First-principles data

Crystal, Space group, System, Functional, Remark, Heat of formation [eV/atom], experimental value
Ga1 La1 Zn3, #107, -, PBEsol, -, -0.44, -
Be1 Hg1 Se2, #122, -, r2SCAN+rVV10, -, -0.57, -
Li1 Na1 S4 Ti2, #11, 2:2 superlattice, PBEsol, -, -1.46, -
Dy2Mn2O7 pyrochlore, -, -, r2SCAN, -, -2.97, -
Heusler MnCo2Si, Fm-3m, -, RPA@PBEsol, doubtful: it includes the strain energy of another functional's geometry, -0.37, "formation enthalpy = -169.6 kJ/mol, or -0.4394 eV/atom (powder, 298 K, high-temperature direct synthesis calorimetry)"
ScMnGa, P4/nmm, -, HSE06, doubtful: it includes the strain energy of another functional's geometry, -0.25, -
Mg7 Pb1, #187, -, OFR2, -, -0.02, -
Cr4 S5, #36, -, r2SCAN, -, -0.94, -
Mo1 Nb1 W1, #12, -, r2SCAN, -, -0.07, -
Co2 Li1 Sb1 Se4, #121, -, r2SCAN, -, -0.23, -
Pt2 S6 Si1 Ti1, #194, -, r2SCAN+rVV10, -, -0.55, -
C16H11OCl, #1, -, r2SCAN+rVV10, -, -0.06, -
Cl4 Cr1 Tl2, #139, -, r2SCAN+U+rVV10, -, -1.24, -
Dy2 Pd3 Sb4, #100, spin polarization neglected, r2SCAN+rVV10, -, -0.85, -
Re2P, Pnma, -, HSE06, -, -0.40, -
Hf1 Mo1 Si6 Ti1, #3, -, r2SCAN, -, -0.47, -
CuAu-type copper indium selenide, -, -, r2SCAN, -, -0.56, CuInSe2 (I-42d): formation enthalpy = -200 kJ/mol
Al2 As1 Cu1 Se2, #119, -, WC, doubtful: it includes the strain energy of another functional's geometry, -0.53, -
1T-zirconium(IV) selenide, #164, -, r2SCAN, -, -1.58, -
chalcopyrite GaAlN2, -, -, HSE06+D3, -, -1.11, -
Be1 Ge1 Zr1, #194, -, r2SCAN, -, -0.71, -
ScNiAg3Bi3, P3m1, no spin, r2SCAN+rVV10, -, -0.15, -
Cl6 In2 Ti1, #12, -, optB88-vdW, -, -1.64, -
hexagonal vanadium disilicide, -, -, LDA, -, -0.58, formation enthalpy = -125.52 kJ/mol (298 K)